Within r2SCAN, Au1 Ho1 Sn1 in P6$_3$mc is found to have an average volume per atom of 23.2 A^3/atom. Measurements on Au1 Ho1 Sn1 (F-43m) find a volume of 24.22 Å³/atom (diffraction).

Within r2SCAN, LaEuCuO4 in I4mm is found to have an average volume per atom of 13.6 A^3/atom.

Within HSE06+D3(BJ), Cl substituting for Te (Cl$_{\mathrm{Te}}$) in Hf3 S3 Se2 Te1 in P3m1 (1 of 4 replaced) is found to have a density of electronic states g(E) within roughly 0.4 eV on either side of the Fermi level of 0.186 states/eV per atom.

Co1 K5 O2 Po1 in P4/mmm was studied in r2SCAN+rVV10, where its average Bader volume per K atom equals 23.3 Å^3, its average Bader volume per Co atom equals 34.0 Å^3, its average Bader volume per Po atom equals 66.5 Å^3 and its average Bader volume per O atom equals 18.1 Å^3.